Computed values

Calculations on Ge₆SiO₈ (space group P6₃mc, no. 186) with r²SCAN yield a theoretical density of 4.07 g/cm³, an E_hull (compound itself excluded from the hull) of 166 meV/atom and an energy of cohesion of 4.91 eV per atom.

With r2SCAN+rVV10, we obtain for GaBi (space group P4/nmm, no. 129) a mean Ga Bader volume of 19.9 Å^3 and a mean Bi Bader volume of 32.2 Å^3.

With r²SCAN, we obtain for glassy Ni₅₀W₁₀Ta₆B₃₄ (at.%) (remark: a learned potential made the glass) a harmonic heat capacity at 500 K of 0.369 J/(g K) and a harmonic heat capacity at 600 K of 0.378 J/(g K).

Calculations on Na₄U₃S₈ (space group R3̄m, no. 166) with r2SCAN+rVV10 yield a VB effective density of states at 300 K of 1.1e+21 per cm³, a spacing between the uppermost valence band and the next one of like spin of 0.00 eV and an energy distance to the opposite-spin VBM of 1.72 eV.

Calculations on ZrTi₂Bi (space group P4₂/mmc, no. 131) with r²SCAN yield a maximum on-site magnetic moment of 0.91 Bohr magnetons, a magnetic polarization J of 0.00 T, an unsigned degree of spin polarisation at EF of 0.00 % and a lowest energy among non-FM spin configurations, referenced to FM of -10 meV per magnetic atom.

Calculations on high-temperature BaSiO₃ with SevenNet-0+D3(BJ) (machine-learned potential) yield a volume of 16.3 A^3/atom.

With r²SCAN, we obtain for La₂CoNi (space group Amm2, no. 38) a mean La Bader volume of 26.2 Å^3, a mean Co Bader volume of 22.1 Å^3 and a mean Ni Bader volume of 21.9 Å^3.

Calculations on TlZnGaCl4 (space group P21/m) with r2SCAN+rVV10 yield an energy above the hull (EAH) of 65 meV/atom, an energy of cohesion of 2.95 eV per atom, a theoretical density of 4.29 g/cm³ and a spin-orbit-corrected formation energy per atom of -1.160 eV per atom.

Calculations on CeCdBi₂ (space group I4/mmm, no. 139) with r2SCAN+rVV10 yield a N(EF) with SOC of 0.71 per eV per atom.

With optB88-vdW, we obtain for HfZrTi₆Ge₄ (space group Amm2, no. 38) (remark: doubtful: it includes the strain energy of another functional's geometry) an E_form of -0.58 eV per atom.

Calculations on SrRu₂O₆ (space group P3̄1m, no. 162) (-4.5% (0001) biaxial strain, out-of-plane dimension fixed) with PBE0 (remark: doubtful) yield a computed Eg^dir of 0.994 eV. Measurements on unstrained SrRu2O6 (P-31m) find a band gap of 0.4 eV (single crystal, 10 K, Ru L3 RIXS).

With r2SCAN+rVV10, we obtain for BaHo₂S₄ (space group Pnma, no. 62) a me*[010] of 0.29 m_e, an effective electron mass in the c direction of 0.61 m_e and an electron mass parallel to the a-axis of 1.0 m_e.